Calculated properties

formula	space group	system	method	electronic specific heat coefficient C_el/T [mJ/(mol K²)]	experiment
ZrNbSb	Pnma	(100) surface, 11.0 Å film	PBEsol+DMFT	4.077	-
Pd2BiTe	#187	uniaxial [1-100] strain of -2.4%	PBEsol+DMFT	4.216	-
MgCu4Te2Se3	#1	-	PBEsol+DMFT	14.22	-
YRh4Ge2	#136	-	PBEsol+DMFT	10.766	-
ZrTa2Fe3	#123	-	PBEsol+DMFT	36.588	-
CrB-type niobium monoboride (NbB)	#63	-	PBEsol+DMFT	1.304	Sommerfeld coefficient = 1.39 mJ/(mol K²) (roughly)
C54 titanium digermanide (TiGe2)	-	+0.5% biaxial strain parallel to (010)	PBEsol+DMFT	2.895	-
NbZn4	#166	cell parameters taken from NbAu4	PBEsol+DMFT	8.025	-
Mg2TiAu3	#123	-	PBEsol+DMFT	18.252	-
MgNi2Ga	#225	-	PBEsol+DMFT	6.288	-
VHfTaC3	#107	-	PBEsol+DMFT	8.142	-
Pt2MoS4Se2	#187	-	PBEsol+DMFT	8.217	-
Co4Ga3Ge	P4/mmm	-0.5% uniaxial strain along [110]	PBEsol+DMFT	33.216	-
RhPt4	-	thin (110)-oriented layer, t_film ≈ 9 Å, surface ∥ parent {210}_cubic	PBEsol+DMFT	24.625	-
NbTi2Si2C5	#156	-	PBEsol+DMFT	10.64	-
L10 VIr	P4/mmm	-	PBEsol+DMFT	6.536	-
Fe5B2Si	#140	P = 9 GPa	PBEsol+DMFT	58.504	-
TaFe3	#221	-	PBEsol+DMFT	36.968	-
Ta2WMn	#225	-	PBEsol+DMFT	6.128	-
MgRuIn	#47	-	PBEsol+DMFT	6.702	-
Y3TiO	#221	cell parameters taken from Y3ZrO	PBEsol+DMFT	22.140	-
Nb3In	Pm-3n	-	PBEsol+DMFT	19.640	-
HfTiInAl	#99	-	PBEsol+DMFT	10.400	-
MoCo2Ni	#119	(1 0 0)-oriented surface, 3.5 Å slab	PBEsol+DMFT	39.400	-
Pt8Ni	I4/mmm	(100) surface, 4.1 Å film	PBEsol+DMFT	61.173	-
TbTi2Ga4	#139	(1 0 1)-oriented surface, 12.6 Å slab	PBEsol+DMFT	18.312	-
WC-type niobium nitride (NbN)	#187	-	PBEsol+DMFT	0.290	NbN (phase not stated): Sommerfeld coefficient = 2.6 mJ/(mol K²) (low-temperature specific heat)
PtPdLiGa	#99	-	PBEsol+DMFT	2.476	-
CoPtCu10	C2/m	at 3 GPa	PBEsol+DMFT	47.30	-
RuB2	Pmmn	+1% biaxial strain in the (100) plane, other dimensions held	PBEsol+DMFT	1.461	RuB2 (Pmmn): Sommerfeld coefficient = 1.65 mJ/(mol K²) (from 0.085 to 3 K, from the heat capacity, on a polycrystal)
Rh2PdZn3	P4/mmm	+0.5% biaxial strain in the (100) plane	PBEsol+DMFT	5.820	-
Sc2PdAu	#225	-	PBEsol+DMFT	7.220	-